Computed values

## Nd4Cu2O7 (C2/m), electrons
r2SCAN + SOC results
Seebeck coefficient at 300 K (doping 1e+18 per cm³): -402 μV/K
Seebeck coefficient at 300 K (doping 1e+19 per cm³): -212 μV/K
Seebeck coefficient at 300 K (doping 1e+20 per cm³): -68 μV/K
Seebeck coefficient at 300 K (doping 1e+21 per cm³): -40 μV/K

## Ba₂CaSeO₆ (Fm-3m, No. 225)
DFT-r2SCAN results
electron Frohlich coupling: 2.21
electron polaron binding: 136 meV
electron polaron mass: 0.84 m_e
hole Frohlich coupling: 4.67
hole polaron binding: 299 meV
hole polaron mass: 9.2 m_e

## Au₂₂B₁₇Ni₆₁ glass
DFT-r2SCAN results
remark: a learned potential made the glass; the alloy has partly unmixed
Kubo-Greenwood resistivity at 300 K: 89.0 μΩ cm

## amorphous Sb38Ge20Te23Se19
r2SCAN+rVV10 results
remark: a learned potential made the glass; this method failed its lab check; its conductivities tend to be low
Allen-Feldman thermal conductivity at 300 K: 0.157 W/(m K)
thermal diffusivity at 300 K: 0.122 mm²/s

## Y₃IrPtAgIn₃ (P-6, No. 174)
DFT-r2SCAN results
resistivity times mean free path along worst axis: 27.0 ×10⁻¹⁶ Ω m²

## NiF₂ (nickelous fluoride) (Pbcn, No. 60)
r2SCAN+rVV10 results
energy of formation: -2.28 eV per atom
observed: NiF2 (P42/mnm): formation enthalpy = -2.25 eV/atom (298 K, thermochemical tables)

## WReS₃Te (P3m1, No. 156), under +1.12% shear between [0001] and [1-100]
BEEF-vdW results
density of states within about 0.2 eV of the Fermi level: 0.385 states/eV per atom
energy relative to the unstrained cell: 0.043 meV/atom
shear stress: 0.054 GPa

## F-43m ZnSe(110)/C2/m PaOBr₃(001) stack
r2SCAN+rVV10 results
work of separation: 0.113 J/m²
shortest distance across: 3.01 Å
interface dipole: 0.287 eV